Calculated properties

Within MS2, cubic double perovskite barium zinc tungstate is found to have a volume of 13.3 A^3/atom. Experiment gives Ba2ZnWO6 (Fm-3m) a volume of 13.37 Å³/atom (diffraction).